red bronze KMo3O9 by LAK => mean atomic volume 13.7 Å^3/atom; vs observed: volume 13.59 Å³/atom (diffraction)
nickel rhodium sulfide Ni2RhS4 (space group P-1, No. 2) by r2SCAN => net magnetization 0.00 μB per atom
Ag2AuAsTe4 (space group P2/m, No. 10) by r2SCAN+rVV10 => plasma energy 2.92 eV, root-mean-square Fermi velocity 6.06 ×10⁵ m/s, ρ·λ 36.7 ×10⁻¹⁶ Ω m², lowest plasma frequency ω_p 2.14 eV, Drude plasma energy (maximum over directions) 3.48 eV, ρλ product along the best axis 27.2 ×10⁻¹⁶ Ω m²
TiNb2Ir9 (space group P4/mmm) by r2SCAN => mean atomic volume 14.6 Å^3/atom
La-Ir-In compound La2Ir2In3 (space group C2/m, No. 12) by r2SCAN => ε_1 at 633 nm 3.3, dielectric loss factor ε″ at 633 nm wavelength 17
strontium scandium iridium oxide SrScIrO6 (space group P312, No. 149) by r2SCAN (remark: metallic, and in good metals electrons carry most of the heat) => Pugh's ratio B/G 2.41, longitudinal speed of sound 5.14 km/s, S-wave velocity V_S 2.65 km/s, mean acoustic wave velocity 2.97 km/s, Debye temperature 365 K, minimum lattice thermal conductivity 0.99 W m-1 K-1
SnGe9Si2 (space group P-4m2, No. 115) by HSE06 => calculated VBM–CBM gap 0.71 eV
barium cobalt nitride BaCoN3 (space group C2/m, No. 12) by r2SCAN (remark: without LO-TO splitting) => ω_max(Γ) 1913 cm⁻¹
glassy Zn20Sn20O60, Ti(Sn) by HSE06 (remark: this method missed its lab check; a learned potential made the glass) => standard deviation over sites of the vertical charge transition level above the VBM, charge +1 to 0 0.16 eV
Ca-Sn compound Ca3Sn (space group P63/m, No. 176) by r2SCAN => density of states at the Fermi energy 0.30 per eV per atom
Y2Al2Sn (space group P4/mbm) by r2SCAN => Y 4d partial density of states at the Fermi level per eV per Y atom 0.46, Al 3p partial density of states at the Fermi level per eV per Al atom 0.17, Sn 5s partial density of states at the Fermi level per eV per Sn atom 0.059, Sn 5p partial density of states at the Fermi level per eV per Sn atom 0.14
Pr2(C2O4)(HPO3)2·4H2O (space group P-1, No. 2) by r2SCAN (remark: without LO-TO splitting) => ω_max(Γ) 3674 cm⁻¹
rhodium gallium germanide RhGa2Ge (space group Cmcm, No. 63) by r2SCAN => ε_1 at 633 nm -1.4, dielectric loss factor ε″ at 633 nm wavelength 29
glassy 57.4Nb2O5·36.1SiO2·6.6Ta2O5 by r2SCAN+rVV10 (remark: a learned potential made the glass; the cells have voids) => k_min(300 K) in the Cahill-Pohl model 0.85 W m-1 K-1, Cahill–Pohl κ_min in the high-temperature limit 0.93 W m-1 K-1, longitudinal wave velocity 4.66 km/s, transverse sound velocity v_t 2.67 km/s
TlAuBr2Cl2 (space group C2/c, No. 15) by r2SCAN+rVV10 => energy above the convex hull 0.0 meV atom⁻¹, energy of cohesion 2.61 eV per atom, volumetric mass density 6.11 g/cm³, formation energy E_f calculated with spin–orbit coupling (SOC) -0.621 eV per atom
mercury beryllium sulfide HgBeS2 (space group I-42d, No. 122) by r2SCAN => static dielectric constant 14.9
potassium zirconium phosphide K7ZrP4 (space group Pmn21, No. 31) by HSE06 => calculated lowest direct bandgap 0.32 eV
Ti-Al-Bi compound Ti5AlBi (space group I4/mmm, No. 139) by r2SCAN => net magnetization 0.00 μB per atom
Y-Pd compound Y4Pd3 (space group R-3m, No. 166) by r2SCAN => ε_1 at 633 nm -3.8, dielectric loss factor ε″ at 633 nm wavelength 8.9
Y3Si5ON9 (space group Pbcm) by HSE06, with r2SCAN's spin-orbit correction => calculated photodiode band gap 3.82 eV
NiAs-type PtBi (space group P63/mmc, No. 194), dilute Al dopant by r2SCAN (remark: it replaces Bi; with a chemical potential of -0.56 eV for the replaced atom) => heat of solution ΔH_sol from the pure element -1.42 eV
Ca3CrN4 (space group Pmn21) by r2SCAN => first-neighbor distance r(Cr–N) 1.69 Å, first-neighbor distance r(Ca–N) 2.20 Å
lithium iron iodide LiFeI4 (space group P2/m, No. 10), spin polarization neglected by vdW-DF-cx (remark: doubtful: it includes the strain energy of another functional's geometry) => ΔE relative to the FM-initialized calculation 515.2 meV per Fe atom
KLi3GeS4 (space group P-1, No. 2) by r2SCAN => average QTAIM atomic volume of K 21.9 Å3, average QTAIM atomic volume of Li 3.7 Å3, average QTAIM atomic volume of Ge 12.8 Å3, average QTAIM atomic volume of S 36.6 Å3
CsRbNbCl4Br2 (space group I-4m2, No. 119), uniaxial strain ∥ [001]: +3% by SCAN => density of states N(E) averaged over approximately E_F ± 0.2 eV 1.196 states/eV per atom
magnesium manganese bromide MgMnBr6 (space group P-31m, No. 162) by r2SCAN+U+rVV10 => ab-plane hole mass 1.6 mₑ, hole effective mass along the c axis 2.6 mₑ
Ti4Mo3Cu (space group Pmmm) by r2SCAN => reflectance (λ = 450 nm) 55 %, reflectance (λ = 550 nm) 58 %, reflectance (λ = 633 nm) 59 %, reflectance (λ = 650 nm) 59 %
RbLiBa2Th4CO3F12 (space group Cmme, No. 67) by r2SCAN+rVV10 => mean atomic volume 15.2 Å^3/atom
aluminum tin oxide Al2SnO4 (space group Ama2, No. 40), mobile holes (h⁺) by r2SCAN + spin-orbit coupling => peak thermoelectric power factor per relaxation time at room temperature 15 ×10¹⁰ W/(m K² s), peak thermoelectric power factor per relaxation time at 600 K 25 ×10¹⁰ W/(m K² s), peak thermoelectric power factor per relaxation time at 900 K 28 ×10¹⁰ W/(m K² s)
AlB2-type ZrB2 (space group P6/mmm) by vdW-DF-cx (remark: without LO-TO splitting) => ω_max(Γ) 781 cm⁻¹
strontium platinum silver arsenide Sr2Pt3AgAs4 (space group P-4m2, No. 115) by r2SCAN => ε_1 at 633 nm -5.3, dielectric loss factor ε″ at 633 nm wavelength 8.8
K2GeTe4 (space group P21/c, No. 14) by r2SCAN+rVV10 shifted to the HSE06 gap => calculated absorption onset energy minus bandgap 0.18 eV, E_onset (direct absorption, α = 10/μm) 2.13 eV, α at 589 nm (direct transitions only) 9.5 per μm, ideal solar cell efficiency for a 0.5 μm thick absorber with direct absorption only 22.7 %